GaGe2Mg6 (space group P-62m, #189); r²SCAN+rVV10; enthalpy of formation -0.2 eV/atom
AsRh5Zr2 (space group Pbam, #55); r2SCAN meta-GGA; enthalpy of formation -0.9 eV/atom
LuNaPo2 (space group R-3m, #166); r2SCAN meta-GGA; enthalpy of formation -1.2 eV/atom
NaPuAs2O7 (space group P1); r2SCAN meta-GGA; enthalpy of formation -2.0 eV/atom
AsF6Rh (space group R-3, #148); WC; enthalpy of formation -1.7 eV/atom
Bi3Rh2 (space group P6_3/mmc, #194); r2SCAN meta-GGA; enthalpy of formation -0.1 eV/atom
cubic NiSe2; RPBE; enthalpy of formation -0.1 eV/atom [measured: formation enthalpy = -108.9 kJ/mol (298 K, quoted from Gmelin's Handbook of Inorganic Chemistry)]
AsCd2ClI2Mg (space group Pm, #6); DFT (PBEsol); enthalpy of formation -0.8 eV/atom
Sr2ScP2 (space group Ibam); r²SCAN+rVV10; enthalpy of formation -1.2 eV/atom
CuHgMn2O6 (space group C2/m, #12); r²SCANh; enthalpy of formation -1.4 eV/atom
O8TiZr3 (space group I-42m, #121); DFT (PBEsol); enthalpy of formation -3.4 eV/atom
Ca2MgTe3 (space group Cc); vdW-DF-cx; enthalpy of formation -1.2 eV/atom
Al3Cu2PdSc2Zr (space group Amm2, #38); r²SCAN+SOC (remark: doubtful: it relaxed to a cell whose proportions differ from the given one's by over 8%); enthalpy of formation -0.6 eV/atom
Ba2Br2CN2 (space group C2/m, #12); SG4; enthalpy of formation -1.5 eV/atom
AuBi2La (space group I4/mmm, #139); r²SCAN+rVV10; enthalpy of formation -0.7 eV/atom
C6H6ClNO2 (space group P2_1/c, #14); r²SCAN+rVV10; enthalpy of formation -0.2 eV/atom